First-principles data

Formula, Space group, observed, Functional, Atomic volume [Å³ per atom]
Ni2Si, I4/mmm, Ni2Si (P63/mmc): volume 10.22 Å³/atom (diffraction), r²SCAN, 12.1